DFT results

With r2SCAN, we obtain for EuHo₂S₄ [Pnma, #62] (remark: 4f levels left out) an energy above the ground-state hull of 0.0 meV per atom, a density ρ of 6.09 g/cc and a net magnetisation (Ho-4f moments not included) of 0.00 μB per formula unit.
With r2SCAN with spin–orbit coupling, we obtain for electrons in zinc-blende MgSe [F-43m] a peak thermoelectric power factor per relaxation time at room temperature of 2.0 ×10¹⁰ W/(m K² s), a peak thermoelectric power factor per relaxation time at 600 K of 10 ×10¹⁰ W/(m K² s) and a peak thermoelectric power factor per relaxation time at 900 K of 24 ×10¹⁰ W/(m K² s).
With r2SCAN, we obtain for La₄RhPtAu₂ [P2/m, #10] a shear modulus G of 24.2 GPa, a modulus of elasticity in tension of 64.7 GPa, a Poisson coefficient of 0.34, a density ρ of 9.20 g/cc, a bulk modulus under hydrostatic loading of 65.6 GPa and a universal elastic anisotropy (AU) of 0.92.
Calculations on SO3 [P21/c] (+1.5% shear strain between [001] and [010]) with r2SCAN+D3(BJ) yield a lowest optical-branch frequency at the BZ center (negative for an imaginary mode) of 47.52 cm⁻¹.
As measured, SrP2 (P21/c) has a band gap of 1.3 eV (UV-vis spectroscopy). With HSE06, we obtain for SrP₂ [Pna2₁, #33] a computed bandgap of 1.8 eV.
With r2SCAN, we obtain for ScTiAs [I4/mmm] a bulk modulus of 112 GPa.
With SevenNet-l3i5 (machine-learned potential), we obtain for Ti4GaC2Se [P-6m2] a lowest optical-branch frequency at the BZ center (negative for an imaginary mode) of 81.93 cm⁻¹.
With HSE06, we obtain for a Mg atom occupying a Si lattice site paired with a Zr atom occupying a Si lattice site in quartz (silica) [P3₂21, #154] (remark: Mg_Si–Zr_Si(0) has rearranged away from the named sites; the host may rearrange around Mg_Si–Zr_Si(0)) a charge-state transition level (0/2-) referenced to the VBM of 3.61 eV and a charge-state transition level (0/2-) under the CBM of 4.17 eV.
With r2SCAN, we obtain for TaNi₉Ga₂ [P4/mmm, #123] a mean Bader atomic volume of tantalum of 12.1 Å^3, a mean Bader atomic volume of nickel of 11.3 Å^3 and a mean Bader atomic volume of gallium of 11.1 Å^3.
With G₀W₀@HSE06, we obtain for Fe₉O₁₀ [P1̄, #2] a smallest same-spin direct gap from G0W0 on top of HSE06 of 1.67 eV, an exchange splitting of the conduction band minimum from G0W0 on top of HSE06 of 0.91 eV, a G0W0 quasiparticle band gap with an HSE06 starting point of 1.62 eV and a splitting between majority- and minority-spin valence band edges in HSE06-based G0W0 of 0.13 eV.
With r2SCAN+U, we obtain for Tl₂MgVF₆ [Fm3̄m, #225] a VB effective density of states at room temperature of 4.6e+21 cm⁻³, a separation of the two highest valence bands in the VBM spin channel of 0.00 eV and a ΔE to VB top of opposite spin of 2.70 eV.
In experiments on Fe2NiSi (inverse Heusler, Hg2CuTi type, F-43m), the saturation moment per atom is 1.025 μB (SQUID magnetometry). Calculations on Fe2NiSi [I4/mmm] with r2SCAN with spin–orbit coupling yield a magnetization due to electron spin of 1.34 T.
Calculations on SnHfBr₆ [C2/m, #12] with DSH yield a computed minimum direct energy gap of 3.793 eV.
With r2SCAN+U+rVV10, we obtain for Cs₂VBr₅Cl [Fmm2, #42] a magnetic moment per atom of 0.1 μ_B/atom.
With r2SCAN, we obtain for Ti₂Pt₉Sn [P4/mmm, #123] a computed band gap including spin-orbit coupling of 0.00 eV.
Calculations on Ti4AlN3 [P63/mmc] with optPBE-vdW yield a heat of formation of -1.6 eV/atom.
With r2SCAN, we obtain for MnTiS₃ [R3̄, #148] a C11 of 135 GPa, a C12 of 49.8 GPa, a C13 of 50.9 GPa, a C33 of 134 GPa, a C44 of 37.9 GPa and a C14 of -4.2 GPa.
With rVV10, we obtain for RbKS [Pnma, #62] (remark: doubtful: it includes the strain energy of another functional's geometry) a heat of formation of -1.2 eV/atom.
With HSE06, we obtain for Pt(NH3)2Cl2 [P-1] a computed bandgap of 3.2 eV.
Calculations on L21 Co₂MnAl with r2SCAN+DMFT at 600 K with a fixed double counting yield a relative change in resistivity for a tenfold reduction in the assumed scattering rate of 12 %, a DMFT power factor in the paramagnetic state at 600 K of 0.3 μW/(cm K²) and an electronic contribution to the thermal conductivity of the paramagnetic phase at 600 K (DMFT) of 7.6 W/m-K.
Calculations on Sc₂AsSe [P6₃/mmc, #194] (spin-orbit: if heavy) with phonons alone in r2SCAN, at 300 K yield an intrinsic (phonon-limited) resistivity ρ at room temperature of 26.54 μΩ cm and an electron λ_mfp (300 K, r2SCAN, any SOC correction applied) of 6.7 nm.
With r2SCAN, we obtain for Sc₄IrAl [F4̄3m, #216] (remark: metallic, and in good metals electrons carry most of the heat) a B/G ratio of 2.49, a longitudinal speed of sound of 5.00 km/s, a transverse acoustic velocity of 2.56 km/s, an average sound velocity of 2.86 km/s, a Debye temperature (ΘD) of 309 K and a minimum lattice thermal conductivity κ_min of 0.74 W/m-K.
Calculations on olivine-type Mn₂SnSe₄ with r2SCAN+rVV10 shifted to the HSE06 gap yield a refractive index extrapolated to infinite wavelength of 2.82, an electronic dielectric constant of 7.95, a n(589 nm) of 3.21, a long-wavelength birefringence of 0.247, an optical birefringence at 589 nm of 0.333 and a photon energy hν at the 1 per micron onset of direct absorption of 1.64 eV.
Calculations on C₆H₆CeNO₈S [P1̄, #2] with r2SCAN+rVV10 yield a computed smallest direct gap of 0.60 eV.
With r2SCAN+rVV10, we obtain for HTeSe₂ [C2/m, #12] a PDOS(EF) of hydrogen 1s orbitals per eV per atom of H of 0.008, a PDOS(EF) of tellurium 5s orbitals per eV per atom of Te of 0.026, a PDOS(EF) of tellurium 5p orbitals per eV per atom of Te of 0.36 and a PDOS(EF) of selenium 4p orbitals per eV per atom of Se of 0.18.
With rev-vdW-DF2, we obtain for a Te atom occupying a Cl lattice site in Rb₂KRhCl₆ [P3̄m1, #164] (1 in 18) (remark: doubtful) a computed maximum gap around the Fermi energy of 1.014 eV.
With r2SCAN+rVV10, we obtain for the (11-1) surface of AgCuIn2Te2Se2 [C2] (ending in Se over In, from the bulk band edges) a conduction band minimum below the vacuum level of 5.0 eV.
With r2SCAN, we obtain for BaAu₂F₈ [I4̄, #82] a dNN(Au–F) of 1.91 angstrom and a dNN(Ba–F) of 2.59 angstrom.
Calculations on a neutral native Mg interstitial in Ca₂MgPt₇P₃ [I4̄m2, #119] (26-atom cell, from the pure elements) with r2SCAN yield a formation energy E_f of 0.0 eV.
Calculations on NiPa₂O₆ [Pnnm, #58] with r2SCAN+U shifted to the HSE06 gap yield a refractive index extrapolated to infinite wavelength of 2.03, an electronic dielectric constant of 4.14, a n(589 nm) of 2.08, a long-wavelength birefringence of 0.049, an optical birefringence at 589 nm of 0.053 and an Abbe no. of 30.
Calculations on La2GaSi [P21/m] with r2SCAN yield a ρλ product along the least favorable axis of 135 ×10⁻¹⁶ Ω m².
Calculations on ilmenite-type lithium tantalate with r2SCAN yield a magnetic moment per atom of 0.0 μ_B/atom.